a learned potential, harmonic, at constant volume, on a structure that the potential relaxed and DFT didn't predicts that B2 F8 Na1 Rb1 (R-3m) (element: Na) has a harmonic heat capacity at 298 K by a learned potential of 214 J/(mol K).

PBEsol gives cubic LuH<sub>2</sub> a lowest optical phonon at the zone centre (negative if imaginary) of 1001 cm⁻¹, a mean linear thermal expansion coefficient at 300 K of 5.856 10⁻⁶/K, a mean Grüneisen parameter at 300 K of 0.992, a heat capacity at constant pressure at 300 K of 32.28 J/(mol K) and an entropy at 298.15 K of 44.28 J/(mol K).

PBE gives diamond cubic Si (at 4 GPa) a mean Grüneisen parameter at 300 K of 0.316, a heat capacity at constant pressure at 300 K of 19.71 J/(mol K) and an entropy at 298.15 K of 19.19 J/(mol K). In the lab, Si (Fd-3m) at ambient pressure shows a Grüneisen parameter of 0.44 (298 K, heat capacity taken from Debye model, expansion and bulk modulus), a heat capacity of 20 J/(mol K) (300 K) and a standard entropy of 18.8 J/(mol K) (298.15 K, evaluated compilation).

a learned potential, harmonic, at constant volume, on a structure that the potential relaxed and DFT didn't predicts that Ca1 Sr2 (Pnma) (element: Sr) has a harmonic heat capacity at 298 K by a learned potential of 73.8 J/(mol K).

PET-OMAD-S (machine-learned potential) predicts that body-centered cubic Ta has a mean linear thermal expansion coefficient at 300 K of 7.894 10⁻⁶/K, a mean Grüneisen parameter at 300 K of 1.836, a heat capacity at constant pressure at 300 K of 24.65 J/(mol K) and an entropy at 298.15 K of 43.20 J/(mol K). In the lab, it shows a linear thermal expansion coefficient of 6.5 10⁻⁶/K (body-centered cubic), a Grüneisen parameter of 1.66 (298 K, heat capacity taken from Debye model, expansion and bulk modulus), a heat capacity of 25.9 J/(mol K) (bcc, 293 K) and a standard entropy of 41.5 J/(mol K) (298.15 K, evaluated compilation).

PBEsol gives zircon-type LuVO<sub>4</sub> a mean linear thermal expansion coefficient at 300 K of 3.868 10⁻⁶/K, a mean Grüneisen parameter at 300 K of 0.694, a heat capacity at constant pressure at 300 K of 112.20 J/(mol K) and an entropy at 298.15 K of 122.40 J/(mol K). When it is measured, the linear thermal expansion coefficient is 6.34 10⁻⁶/K (zircon, 298 to 1273 K, average over axes, high-temperature XRD).

r2SCAN+D4, quasi-harmonic to first order, at constant pressure, with the electrons' part, if any gives Cd(OH)2 (Pmn21) a heat capacity at constant pressure at 300 K by r2SCAN of 80.0 J/(mol K).

PET-MAD, by thermodynamic integration gives Pt1 Sc1 Si1 (Pnma) a melting point by a universal potential of 2063 K, a heat of fusion by a universal potential of 115.5 kJ/mol and a change of volume on melting by a universal potential of 8.8 %.